According to r2SCAN+rVV10, Sr<sub>5</sub>As<sub>2</sub>OSe (Cmc2<sub>1</sub>) has a bulk modulus of 41 GPa. At the r2SCAN level, zircon lutetium vanadate shows a bulk modulus of 151 GPa. In the lab, it shows a bulk modulus of 147 GPa (powder, high-pressure X-ray diffraction in methanol-ethanol).